First-principles data

Formula; Symmetry; System; Functional; Remark; Result; measured
cotunnite strontium difluoride; -; -; r2SCAN+rVV10; -; energy of formation -4.3 eV/atom; SrF2 (Fm-3m): formation enthalpy = -1217.1 kJ/mol (298 K)
TiBr2 (titanium(II) bromide); No. 225; -; MACE-MPA-0 (machine-learned potential); without LO-TO splitting; top optical phonon 131 cm-1; -
KLaP2S6; Pc; -; r2SCAN; -; net moment 0.0 μB/atom; -
Rb2Pb2Ge2O9; No. 63; -; r2SCAN; -; "density 5.97 g/cm³; cohesive energy 4.20 eV/atom"; -
MgSc2Cl6; Fdd2; -; r2SCAN; -; "largest altermagnetic splitting 0.25 eV; mean altermagnetic splitting 0.089 eV; lead of the best altermagnetic order over the best other 1.9 meV per magnetic atom"; -
dolomite CaMgC2O6; R-3; -3% biaxial strain in the (0001) plane, other dimensions held; PBEsol; -; "mean distance to the nearest neighbour 1.462 Å; shortest distance from Mg to its first shell of neighbours 2.027 Å; longest distance from Mg to its first shell of neighbours 2.027 Å"; -
NpSeS; Cmcm; -; r2SCAN; -; "largest atomic moment 3.51 μB; magnetisation 0.61 T; size of the spin polarisation at Fermi level 92 %"; -
TaNbGe; No. 156; -; rVV10; -; "density of states within about 0.2 eV of the Fermi level 0.554 states/eV per atom; mean Fermi velocity 3.823 10⁵ m/s"; -
LiF (lithium fluoride); No. 225; -; PBE; doubtful; hole mass (harmonic mean over directions) 2.376 m_e; -
LaRu4Ir4Ga8; I4/mmm; -; a learned potential, quasi-harmonic to first order, on a structure that the potential relaxed and DFT didn't; -; thermal expansion along c at 300 K by a learned potential 10.7 10⁻⁶/K; -
RuPo2; No. 205; -; HSE06; -; computed least direct gap 0.84 eV; -
TiSiC2; No. 115; under biaxial strain of +2% in the (110) plane, other dimensions fixed; PBE; -; hole mass (harmonic mean over directions) 1.233 m_e; -
Cd2TeSe; No. 160; -; PET-OMat-S (machine-learned potential); -; volume 33 Å³/atom; -
Ge3Si3N8; R3; neutral Si vacancy, 28-atom cell; PBEsol; -; "net spin moment of the cell 4 μB; largest spin moment on one atom 0.485 μB"; -
EuRhGeH; No. 129; -; r2SCAN; -; "density 8.13 g/cm³; energy above competing phases -17 meV/atom; cohesive energy 4.29 eV/atom; states at Fermi level 0.70 per eV per atom"; -
CsTlI2; No. 123; -; PBE; -; net moment 0.0 μB/atom; -
SiS2 (silicon(IV) sulfide); No. 98; -; HSE06+D3; -; "computed least direct gap 3.14 eV; density 2.44 g/cm³; energy above competing phases 29 meV/atom"; SiS2 (orthorhombic, Ibam): density = 2.04 g/cm³
SnS containing 10^18.75 K atoms/cm³, grown at 480 °C and anion richness 1 (0 = anion-poor, 1 = anion-rich); -; -; r2SCAN; -; "log10 of the holes per cm³ 20.00; acceptor level 0.00141 eV; log10 of the compensating charge per cm³ 13.06; supersaturation -0.0503 eV"; -
w-boron nitride; -; -; PET-MAD-S 1.6 (machine-learned potential); -; "mean lattice thermal conductivity at 300 K 669.4 W/(m K); lattice thermal conductivity across the c axis at 300 K 677.8 W/(m K); lattice thermal conductivity along the c axis at 300 K 652.7 W/(m K); mean lattice thermal conductivity at 300 K with a single isotope of each element 1191 W/(m K)"; "BN (P63/mmc): thermal conductivity = 3.3 W/(m K) (along c, 295 K, thermoreflectance); BN (cubic, F-43m): thermal conductivity = 6 W/(cm K) (300 K); BN (h-BN, P63/mmc): thermal conductivity = 390 W/(m K) (in the basal plane, 298 K)"
KAsF6 (potassium hexafluoroarsenate(V)); No. 148; -; HSE06; -; computed least direct gap 8.15 eV; -
Mn3Cu3Ga2; No. 187; -; r2SCAN; -; "density 7.66 g/cm³; energy above competing phases 99 meV/atom; cohesive energy 3.47 eV/atom; states at Fermi level 0.46 per eV per atom"; -
Cs2PtAs2; Cmcm; -; r2SCAN+rVV10; -; net moment 0.0 μB/atom; -
Cd2ZnS3; No. 119; -; PBEsol; -; computed smallest direct gap 1.223 eV; -
MnFeVTe3; No. 160; -; PBE; -; net moment 0.0 μB/atom; -
B3 strontium monotelluride; -; -; HSE06; -; net moment 0.0 μB/atom; -
K2ThF6; No. 139; -; PBE0; -; net moment 0.0 μB/atom; -
Zr2Pb2C; No. 164; -; r2SCAN+rVV10; -; "share of sunlight that a flat surface absorbs 38 %; plasmonic quality −ε1/ε2 at 633 nm 0.04; reflectance at 633 nm 54 %"; -
SbFeO2F2; No. 15; (100) biaxial strain, ε = +1%; PBEsol; -; "largest spin moment on one atom 3.719 μB; energy relative to the unstrained cell 0.653 meV/atom; mean in-plane stress, positive in tension 1.194 GPa"; -
TiFeCo2; No. 225; double counting: fixed, kelvin: 600; PBEsol+DMFT at 600 K with a fixed double counting, paramagnetic; -; "paramagnet's gap by DMFT 0.0 eV; paramagnet's largest lasting local moment along one axis by DMFT 2.5 μB; largest instantaneous local moment along one axis by DMFT 2.74 μB"; -
Na2BaPbS4; No. 121; -; r2SCAN+rVV10; -; energy of formation -1.2 eV/atom; -
Sm2FeMoO6; No. 14; -; HSE06; 4f levels left out; computed band gap 1.4 eV; -
WMoTe4; No. 51; ultrathin sheet, number of layers: 2; LDA; -; surface electron affinity 4.0 eV; -